First-principles data

DFT (r2SCAN) run on La3MnN5 in I4/mcm finished: cell volume per atom = 14.7 Å3/atom
PBEsol + SOC run on ordered W₀.₅Mo₀.₅ in Cmmm finished: ħω_p,a = 7.8 eV, plasma frequency along the b axis = 7.8 eV, plasma frequency ω_p along c = 7.7 eV
hybrid DFT (HSE06) run on platinum digermanide in Fm-3m finished: density of states within about 0.4 eV of the Fermi energy = 0.331 states/eV per atom
r2SCAN+rVV10 run on Tl3YAc2Te6 in C2/m finished: formation energy relative to the convex hull = 25 meV atom⁻¹, E_coh = 4.13 eV atom⁻¹, theoretical density = 7.03 g cm⁻³, formation energy with SOC = -1.251 eV atom⁻¹
DFT (r2SCAN) run on TiV2Se4 in Fdd2 finished: formation energy relative to the convex hull = 21 meV atom⁻¹, E_coh = 4.60 eV atom⁻¹, theoretical density = 5.49 g cm⁻³
DFT (r2SCAN) run on InPt₆Mn in P4/mmm finished: modulus of rigidity = 71.0 GPa, Young's modulus E = 192 GPa, ν = 0.36, theoretical density = 17.9 g cm⁻³, bulk modulus B = 222 GPa, universal anisotropy factor A_U = 0.35
hybrid DFT (HSE06) run on a-In₂O₃, vacancy on the In site (remark: this method failed its lab check; a learned potential made the glass; often metastable) finished: standard deviation of the (-1/-2) trap level above E_V among sites = 0.29 eV
r2SCAN+rVV10 run on PbBa₂SbAs in P2₁/m finished: electron occupation of the 5p subshell per barium atom = 6.0, band center ε_5p − E_VBM of occupied Ba states = -13.60 eV, electron occupation of the 6s subshell per lead atom = 1.7, band center ε_6s − E_VBM of occupied Pb states = -8.59 eV, electron occupation of the 6p subshell per lead atom = 2.6, electron occupation of the 5s subshell per antimony atom = 1.7
DFT (r2SCAN) run on TlHg₃ in Pm-3m finished: DOS at E_F with SOC = 0.30 per eV per atom
DFT (r2SCAN) run on AlInZnTe₄ in I-4 finished: theoretical density = 5.23 g cm⁻³, E_compound − E_competing phases = 1 meV atom⁻¹, E_coh = 2.90 eV atom⁻¹
hybrid DFT (HSE06) run on Pd₃La₄O₈ in I4/mmm finished: theoretical band gap = 0.00 eV
hybrid DFT (HSE06) run on Pb3CdS4 in Imm2, (100) surface, 4.1 Å film finished: surface ionisation energy = 5.50 eV
DFT (r2SCAN) run on Ag₃AsSe₄ in Pmn2₁ finished: net magnetic moment μ = 0.00 Bohr magnetons per atom
DFT (r2SCAN) run on HfB₂O₅ in P-1 finished: theoretical density = 5.54 g cm⁻³, E_coh = 7.12 eV atom⁻¹
DFT (r2SCAN) run on Ca₂Zr₂Cu amorphous alloy (remark: a learned potential made the glass; the alloy has partly unmixed) finished: mass per unit volume = 3.88 g cm⁻³
r2SCAN+rVV10 run on ZrBa₆S₈ in Fm-3m, temperature: 300 K finished: median phonon mean free path for heat conduction = 81 nm, median phonon group velocity (heat-carrying modes) = 2.1 km/s, median τ_ph (heat carriers) = 30 ps
r2SCAN shifted to the HSE06 gap run on AgCu2PS4 in Pmn21 finished: static index of refraction (electronic only) = 2.66, optical dielectric constant = 7.09, RI at 589 nm = 2.87, long-wavelength Δn = 0.051, birefringence Δn at 589 nm = 0.064, direct optical absorption onset E_onset at 1 μm⁻¹ = 2.68 eV
DFT (r2SCAN) run on Ag₂LaCa in P4/mmm finished: hyperbolic window width = 0.00 eV, average interband ε₂ between 800 and 2500 nm = 29
hybrid DFT (HSE06) run on Ga₂BaSe₄ in Cccm, F-for-Se substitution, 8l Wyckoff site, x = 0.24, y = 0.91, z = 0 (remark: further charges may be stable) finished: E(+/−) - E_VBM = 2.10 eV, E_CBM - E(+/−) = 0.71 eV
DFT (r2SCAN) run on lutetium scandium oxide in P6₃cm, temperature: 300 K finished: percentage ratio of third-order to harmonic forces under classical thermal sampling = 15, Γ_4ph as a percentage of Γ_total for heat-carrying phonons = 5, off-diagonal contribution to lattice thermal conductivity in percent = 7
DFT (r2SCAN) run on CoLa₂Ba₂Te₂O₁₂ in R-3 finished: largest local moment = 2.56 μB, magnetisation μ_0M = 0.00 T, E(lowest non-FM order) − E(FM) = -8 meV per magnetic atom; vs experiment: ordered moment 0.63 μB (for Co, 1.6 K, powder neutron diffraction), saturation moment per atom 0.1105 μB (powder, in a saturating field, 1.3 K, pulsed-field magnetisation)
hybrid DFT (HSE06) run on 6H-BaRuO3 in P63/mmc, Sr substituting for Ba (site 1 of 2), 1 in 6 finished: substitution energy E_sub = 0.09 eV
DFT-PBEsol run on ordered Rb₀.₅K₀.₅PbP in P3m1 finished: conduction-band effective mass = 0.23 m_e
hybrid DFT (HSE06) run on a-Al₂MgO₄, Os-for-Mg substitution (remark: this method failed its lab check; a learned potential made the glass) finished: standard deviation of the (+3/+2) trap level above E_V among sites = 0.32 eV, standard deviation of the (+2/+1) trap level above E_V among sites = 0.42 eV, standard deviation of the (+1/0) trap level above E_V among sites = 0.34 eV, standard deviation of the (0/-1) trap level above E_V among sites = 0.46 eV
DFT (r2SCAN) run on Ga₂Sc(001) slab in Imma, Sc termination above 2 Ga finished: work function Φ = 3.26 eV
DFT (r2SCAN) run on AlTaO4 in Pnc2 finished: rms displacement u_rms of Al along [100] at T = 298 K = 0.057 Å, r.m.s. amplitude of vibration of aluminum parallel to the b axis at 298 K = 0.067 Å, rms vibrational amplitude of aluminum in the c direction at 298 K = 0.072 Å, rms displacement u_rms of Ta along [100] at T = 298 K = 0.055 Å, r.m.s. amplitude of vibration of tantalum parallel to the b axis at 298 K = 0.052 Å, rms vibrational amplitude of tantalum in the c direction at 298 K = 0.055 Å
DFT (r2SCAN) run on Ni₃La in R-3m finished: hyperbolic window width = 0.00 eV, average interband ε₂ between 800 and 2500 nm = 27
hybrid DFT (HSE06) run on ScCs₂I₅ in P4/mmm finished: cell volume per atom = 51.8 Å3/atom
DFT (r2SCAN) run on TiGa₂O₅(010) slab in Cmcm finished: E_surf = 1.05 J/m2
r2SCAN+rVV10 run on Bi₂CuPdBa₂ in P-6m2 finished: mean net atomic charge of Ba from Bader analysis = 1.30 e, mean net atomic charge of Pd from Bader analysis = -0.74 e, mean net atomic charge of Cu from Bader analysis = -0.25 e, mean net atomic charge of Bi from Bader analysis = -0.81 e
DFT-PBEsol run on Co4HfNbSi4 in Cmmm (remark: doubtful: it relaxed to a cell whose proportions differ from the given one's by over 8%) finished: density of states within about 0.4 eV of the Fermi energy = 0.558 states/eV per atom, arithmetic mean of the Voigt and Reuss shear moduli = 117.6 GPa, aggregate Young's modulus Y (VRH) = 298.2 GPa, Γ-point frequency of the computational cell's topmost phonon branch = 549.9 cm^-1, excess enthalpy over a mechanical mixture of I4/mmm Co₂HfSi₂ and I4/mmm Co₂NbSi₂ = 1.707 meV atom⁻¹, Hill-averaged Poisson ratio = 0.268
r2SCAN+rVV10 run on Bi₂MnCa in P4/nmm finished: electron occupation of the 3d subshell per manganese atom = 5.5, DOS-weighted average of E − E_F over occupied Mn 3d states = -3.83 eV, electron occupation of the 6s subshell per bismuth atom = 1.8, DOS-weighted average of E − E_F over occupied Bi 6s states = -11.00 eV, electron occupation of the 6p subshell per bismuth atom = 4.1, DOS-weighted average of E − E_F over occupied Bi 6p states = -2.58 eV